Table 6. First ionization potential of some elements
Element	IE (kJ/mol)
hydrogen	1312
helium	2372
lithium	520
beryllium	900
boron	801
carbon	1086
nitrogen	1402
oxygen	1314
fluorine	1681
neon	2081